Computed values

Within r2SCAN+rVV10, HoTeF (space group R-3m) (remark: 4f moments left out) is found to have a magnetization M of 0.00 μB/atom.

Within DFT (PBEsol), PdGe (space group Pm-3m) (wavelength: 800, thickness: 10) is found to have a metric chroma (C*) of 33, a solar absorptance of a flat surface of 25 %, a visible light transmission (VLT) at 10 nm film thickness of 45 %, a width of the photon-energy interval showing hyperbolic behaviour of 0.00 eV and a polarization-dependent reflectance difference (800 nm) of 0 points.

cubic ReO3 ((111)-plane biaxial strain: -3%) was studied in DFT (PBEsol), where its volume per atom equals 12.8 A^3/atom. When unstrained ReO3 (Pm-3m) is measured, the volume is 13.02 Å³/atom (diffraction).

Within r2SCAN meta-GGA, ScMg2Al (space group P4/mmm) is found to have a magnetization M of 0.00 μB/atom.

LiRaSeF (space group P4/nmm) was studied in r2SCAN+rVV10, where its formation energy from the elements equals -2.69 eV atom⁻¹.

MnSnO4H (space group Cc) was studied in r2SCAN+rVV10, where its largest altermagnetic band splitting equals 0.34 eV, its mean altermagnetic spin-splitting energy ⟨ΔE⟩ equals 0.076 eV and its E(lowest non-altermagnetic order) − E(lowest altermagnetic order) equals 4.1 meV per magnetic atom.

MgIBr (space group R3m) was studied in derived from HSE06 and from r2SCAN's bands with HSE06's correction to the gap (with spin-orbit coupling), where its theoretical fundamental gap including spin–orbit effects equals 3.88 eV.

Within DFT (PBEsol), Ga3Ag2 (space group P-3m1) (remark: without LO-TO splitting) is found to have an ω_max(Γ) of 171 cm⁻¹.

Within r2SCAN meta-GGA, wurtzite GaN ((11-20)-plane biaxial strain: +1.6%) is found to have a theoretical band gap of 2.05 eV. In experiments on unstrained GaN (P63mc), the band gap is 3.3 eV (0 K, direct).

Within EAM (force field), Al2AgTi (space group P4/mmm) (remark: doubtful: it relaxed to a cell whose proportions differ from the given one's by over 8%) is found to have a volume per atom of 17.3 A^3/atom.

HgBiAgI6 (space group P312) was studied in r2SCAN+rVV10, where its magnetization M equals 0.00 μB/atom.

Within DFT (PBEsol), c-Si is found to have an incompressibility of 94 GPa. When it is measured, the bulk modulus is 97.9 GPa (298 K, adiabatic, Voigt-Reuss-Hill average).

Within r2SCAN meta-GGA, MnMoGe (space group F-43m) is found to have a largest site-resolved magnetic moment of 1.83 μB, a magnetization of 0.25 T and a magnitude of the spin polarization at the Fermi level of 100 %.

NiWO4 (space group I41/a) was studied in r2SCAN+U, where its theoretical density equals 7.50 g cm⁻³.

Within r2SCAN meta-GGA, MgBiLiO4 (space group Imma) (temperature: 300) is found to have a LTC in the direction of easiest heat flow at room temperature from the phonon Boltzmann equation at the r2SCAN level of 11.45 W/(m K), a lattice thermal conductivity along the least conductive direction at room temperature (r2SCAN) of 7.35 W/(m K), a r2SCAN anisotropy ratio (max/min) of the lattice thermal conductivity κL at room temperature of 1.6, an average lattice thermal conductivity κL at room temperature without isotope scattering (Boltzmann transport equation, r2SCAN) of 9.26 W/(m K), a mean relative phonon linewidth at room temperature (r2SCAN) of 1.7 % and a ratio of coherence conductivity κc to total lattice thermal conductivity κL at room temperature (BTE with the r2SCAN functional) of 4 %.

A freestanding sheet of ReMoS4 (space group Pmma) (layer count 2) was studied in rev-vdW-DF2, where its energy of cleavage equals 0.54 J/m².

Li5BiO5 (space group C2/m) was studied in r2SCAN meta-GGA, where its magnetization M equals 0.00 μB/atom.

Li2PbZrF8 (space group I-4) was studied in Boltzmann equation in r2SCAN, where its average κL (r2SCAN, 300 K) equals 1.34 W/(m K).

Sr3O2I2 (space group C2/m) was studied in r2SCAN+rVV10, where its ratio of the larger to the smaller of the average electron and hole effective masses equals 12.00.

Within DFT (PBE), CuMnF6 (space group P-1) is found to have a formation energy from the elements of -2.02 eV atom⁻¹.

KH (space group Fm-3m) was studied in HSE06 hybrid DFT, where its theoretical minimum direct band gap equals 4.539 eV.

ordered Ga0.5Al0.5N (space group R3m) was studied in DFT (PBEsol), where its effective mass of electrons equals 0.22 m_0.

Bi2GdO4F (space group P4/mmm) was studied in r2SCAN meta-GGA, where its formation energy from the elements equals -2.30 eV atom⁻¹.

Within r2SCAN+rVV10, Pb3GeS4 (space group P2_13) (remark: without LO-TO splitting) is found to have an ω_max(Γ) of 312 cm⁻¹.